Calculated properties

1. GeOSe (space group P21/c): r²SCAN+rVV10 elastic constant (C46) 0.1 GPa
2. ScGaAl4N6 (space group P3m1), P substituting for N (site 2 of 6), 1 in 24: DFT-HSE06 (remark: doubtful: it includes the strain energy of another functional's geometry) substitution energy 4.1 eV
3. tetragonal CdCN2 (space group #119): DFT-PBEsol volume 17 Å³ per atom [measured: CdCN2 (R-3m): volume = 13.10 Å³/atom (diffraction)]
4. tetragonal MoHfN (space group #129), Zr_Hf defect, doped with 12.5% zirconium: MS0 density of states within about 0.4 eV of the Fermi level 0.384 states/eV per atom
5. half-Heusler CuMgSb: PBEsol + SOC root mean square Fermi speed 0.63 ×10⁶ m/s, states of both spins at Fermi level 0.14 per eV per atom, electron phonon coupling lambda 0.13, transport electron phonon coupling 0.13, phonon energy below which half of the transport coupling lies 15 meV, phonon energy below which half of the resistivity at 77 K lies 12 meV
6. monoclinic Cd2GeSiAs2P2 (space group #5): WC (remark: doubtful: it includes the strain energy of another functional's geometry) energy of formation -0.1 eV per atom
7. tetragonal Cu2PbRbF8 (space group #82): DFT-HSE06 theoretical least direct gap 1.20 eV
8. rhombohedral Zn17Y2 (space group #166): DFT-r2SCAN energy of formation -0.3 eV per atom [measured: formation enthalpy = -533 kJ/mol, or -0.291 eV/atom (298 K, Zn vapour pressure)]
9. Fe2GeS4 (space group Pnma): DFT-r2SCAN shear modulus 30.0 GPa, Young's modulus 78.3 GPa, Poisson ratio 0.31, density 3.96 g/cm³, hydrostatic bulk modulus 66.8 GPa, universal anisotropy index 0.32
10. monoclinic Au3Mg9Ba (space group #12): DFT-r2SCAN unscreened plasma energy of free electrons 4.15 eV, least unscreened plasma energy over polarisations 3.77 eV, lowest plasmon 9.69 eV, plasmonic quality −ε1/ε2 at 633 nm 1.0, sunlight absorbed by an opaque piece 24 %, daylight through a 10 nm film 27 %
11. hexagonal Ru3Sc3Ge2B (space group #189): DFT-r2SCAN resistivity times mean free path along worst axis 43.3 ×10⁻¹⁶ Ω m²
12. orthorhombic Cu4Sc3Si4 (space group #71): DFT-r2SCAN permittivity at 633 nm (ε1) 8.7, permittivity at 633 nm (ε2) 21